Compound	Symmetry	System	experiment	Method	Result
NiSb$_2$(010) grown on SrMoO$_4$(001)	-	-	-	r2SCAN+rVV10	minimum distance across the interface d$_{min}$ 2.81 Å; interface dipole potential 0.09 eV
Ti$_5$WMn$_6$	#65	-	-	r²SCAN	electronic density of states N(E$_F$) with SO coupling 0.73 per eV per atom; cohesion energy calculated with SO coupling 4.28 eV atom⁻¹
C$_{18}$H$_{28}$Cl$_4$N$_4$O$_{10}$S$_2$Zn(010) slab	#2	terminated by 2 H (out of 3 H), with H (out of 3 H) and H beneath	-	r2SCAN+rVV10	surface energy σ 0.13 J/m²
Rb$_2$Li$_2$PuO$_4$	#12	-	-	r²SCAN	minimum lithium–oxygen bond distance d$_{min}$ 1.97 Å; minimum plutonium–oxygen bond distance d$_{min}$ 2.21 Å; minimum rubidium–oxygen bond distance d$_{min}$ 2.95 Å
ordered Mg$_{0.5}$Zn$_{0.5}$Se	#160	biaxial ε$_∥$ = +3%, (0001) plane	-	r²SCAN	length of lattice vector a 4.222 Å; lattice constant c 19.74 Å; crystallographic density D$_x$ 4.047 g cm⁻³; mean nearest-neighbor separation 2.508 Å; shortest Mg–neighbor distance in the first coordination shell 2.570 Å; distance from Mg to its farthest first-shell neighbor 2.579 Å
InAlB2P4	Pmm2	at 7.5 GPa	-	GGA-PBEsol	lowest Γ-point phonon frequency excluding acoustic modes (imaginary reported as negative) 72.74 cm-1
C$_{13}$H$_{20}$ClN$_3$O$_2$	#2	-	-	r2SCAN+rVV10	energy above the convex hull 139 meV per atom; cohesive energy (E$_{coh}$) 4.58 eV atom⁻¹; crystallographic density D$_x$ 1.40 g cm⁻³
Nb$_2$AlC	#166	biaxial ε$_∥$ = -1.5%, (0001) plane	-	GGA-PBEsol	average DOS within approximately ±0.2 eV of the Fermi level 0.577 states/eV per atom; Fermi velocity averaged over the Fermi surface 3.992 10⁵ m/s; strain energy 7.056 meV per atom; average in-plane stress (σ$_{xx}$ + σ$_{yy}$)/2 (tensile > 0) -5.018 GPa
La2Ni7	P63/mmc	-	saturation moment per atom = 0.08556 μB (in a saturating field, 4.2 K, magnetisation extrapolated from high field)	r2SCAN+SOC	magnetocrystalline anisotropy energy per unit volume 0.032 MJ/m³; anisotropy energy E$_{ani}$ 0.0075 meV per magnetic atom; spin magnetization μ₀M 0.12 T
AgTi(SO4)2	C2/m	-	-	r2SCAN+U	hydrostatic pressure coefficient of the energy gap 17.1 meV/GPa; calculated slope of E$_g$ versus the natural logarithm of volume -0.50 eV; calculated logarithmic volume derivative of the minimum direct bandgap -0.43 eV; relative change in magnetic moment per unit volumetric strain, (dM/M)/(dV/V) 0.04; incompressibility K 29.1 GPa
EuCu	#221	-	-	r²SCAN	unscreened Drude plasma frequency ħω_p 4.98 eV; lowest plasmon energy 10.19 eV; solar absorptivity of the opaque material 45 %; luminous transmittance of a 10 nm thick film 37 %; average imaginary part of the interband relative permittivity (800–2500 nm) 18
YNbSi	#139	-	-	r²SCAN	minimum niobium–silicon bond distance d$_{min}$ 2.76 Å; minimum yttrium–silicon bond distance d$_{min}$ 2.94 Å